Calculated properties

r2SCAN gives indium tantalum oxide (InTaO$_{4}$) in Pnc2 a ΔH$_{f}$ of -2.60 eV/atom. r2SCAN predicts that the Ba-Sr-Ca compound BaSr$_{6}$Ca$_{5}$ in Immm has a ΔH$_{f}$ of 0.03 eV/atom. r2SCAN gives PtSbAs in P213 a ΔH$_{f}$ of -0.56 eV/atom. r2SCAN+rVV10 predicts that BaZnP in C2/m has a ΔH$_{f}$ of -0.85 eV/atom. r2SCAN gives the Hf-Ta-Ni-Al compound HfTa$_{3}$Ni$_{3}$Al$_{5}$ in Cm a ΔH$_{f}$ of -0.53 eV/atom. Experimentally, MgNb2O6 (Pbcn) has a formation enthalpy of -2576 kJ/mol (powder, DSC heat of reaction of MgO with Nb2O5). r2SCAN gives magnesium niobium oxide (MgNb$_{2}$O$_{6}$) in C2/m a ΔH$_{f}$ of -2.92 eV/atom. r2SCAN gives Zr2TiAu in P42/mmc a ΔH$_{f}$ of -0.34 eV/atom. r2SCAN gives Ga2 S2 Se1 in Cc a ΔH$_{f}$ of -0.79 eV/atom. r2SCAN gives the Sc-Hf compound ScHf$_{3}$ in Pmm2 a ΔH$_{f}$ of 0.00 eV/atom. r2SCAN predicts that the Pd-Pt compound Pd$_{3}$Pt in I4/mmm has a ΔH$_{f}$ of -0.02 eV/atom. Measurements on SnBr2 (Pnma) find a formation enthalpy of -63.6 kcal/mol, or -0.919 eV/atom (single crystal, 298 K). PBEsol gives tin bromide (SnBr$_{2}$) in P6$_{3}$/m a ΔH$_{f}$ of -0.92 eV/atom. rev-vdW-DF2 gives rhenium tungsten sulfide (ReW$_{2}$S$_{6}$) in Cm a ΔH$_{f}$ of -0.77 eV/atom. r2SCAN predicts that zirconium titanium nitride (ZrTi$_{2}$N$_{4}$) in Cmcm has a ΔH$_{f}$ of -1.73 eV/atom. PBE+D3 predicts that Ba3 Dy2 P4 S16 in Pbcn has a ΔH$_{f}$ of -1.25 eV/atom. Experimentally, Ag1 C1 N1 S1 (thiocyanate, C2/c) has a formation enthalpy of 21 kcal/mol (298 K). HSE06+D3(BJ) predicts that Ag1 C1 N1 S1 in P2$_{1}$/m has a ΔH$_{f}$ of 0.27 eV/atom. LDA gives hafnium tungsten nitride (HfWN) in P31m (remark: doubtful: it includes the strain energy of another functional's geometry) a ΔH$_{f}$ of -1.05 eV/atom.